Calculated properties

Compound & Symmetry & System & Method & Result & measured \\
\hline
LiIO3 & P63 & - & DFT (PBEsol) & a-axis lattice constant 5.404 Å; c lattice constant 5.062 Å; ρ 4.717 g/cm3; mean nearest-neighbor separation 1.881 Å & a = 5.478, c = 5.17 Å (diffraction), density 4.5 g/cm³ (α, hexagonal, 293 K) \\
CaMg2Bi2 & P-3m1 & at 1 GPa & DFT (PBEsol) & a-axis lattice constant 4.698 Å; c lattice constant 7.521 Å; ρ 5.852 g/cm3; mean nearest-neighbor separation 2.965 Å; shortest Ca nearest-neighbour distance 3.242 Å; maximum distance from Ca to its first-shell neighbors 3.242 Å & CaMg2Bi2 (Al2CaSi2 type, P-3m1) at ambient pressure: density 5.8 g/cm³ (direct density measurement); CaMg2Bi2 (CaAl2Si2 type, trigonal, P-3m1) at ambient pressure: a = 4.733, c = 7.678 Å (300 K, neutron powder diffraction) \\
NaLiMn$_{2}$Te$_{4}$ & Pm, no. 6 & - & DFT (PBE) & a-axis lattice constant 7.413 Å; b lattice parameter 4.331 Å; c lattice constant 7.469 Å; ρ 4.503 g/cm3; mean nearest-neighbor separation 2.725 Å; lattice angle β of the conventional cell 90.47 deg & - \\
wurtzite boron phosphide & - & at 1.5 gigapascals & DFT (PBEsol) & a-axis lattice constant 3.174 Å; c lattice constant 5.265 Å; ρ 3.022 g/cm3; mean nearest-neighbor separation 1.949 Å; shortest B nearest-neighbour distance 1.949 Å; maximum distance from B to its first-shell neighbors 1.969 Å & BP (zincblende, F-43m) at ambient pressure: density 2.94 g/cm³ \\
rock-salt CaSe & Fm-3m & at 4 GPa & DFT (PBEsol) & a-axis lattice constant 5.738 Å; ρ 4.185 g/cm3; mean nearest-neighbor separation 2.869 Å; shortest Se nearest-neighbour distance 2.869 Å; maximum distance from Se to its first-shell neighbors 2.869 Å; change in cell volume -6.455 % & CaSe (Fm-3m): a = 5.91 Å (host lattice for dilute Eu2+ doping); CaSe (Fm-3m) at ambient pressure: density 3.8 g/cm³ \\
stishovite (silica) & P4$_{2}$/mnm, no. 136 & at 16 gigapascals & DFT (PBEsol) & a-axis lattice constant 4.116 Å; c lattice constant 2.651 Å; ρ 4.442 g/cm3; mean nearest-neighbor separation 1.748 Å; shortest Si nearest-neighbour distance 1.748 Å; maximum distance from Si to its first-shell neighbors 1.771 Å & SiO2 (stishovite, P42/mnm) at ambient pressure: a = 4.18, c = 2.66 Å (298 K), density 4.29 g/cm³ (from X-ray cell) \\
CdZn3S3Se & Cm & - & DFT (PBEsol) & a-axis lattice constant 25.79 Å; b lattice parameter 3.906 Å; c lattice constant 6.781 Å & - \\
fluorite-type strontium chloride & - & - & DFT (PBEsol) & a-axis lattice constant 6.914 Å; ρ 3.186 g/cm3; mean nearest-neighbor separation 2.994 Å & a = 6.98 Å (C1 (fluorite or antifluorite type)), density 3.05 g/cm³ (cubic) \\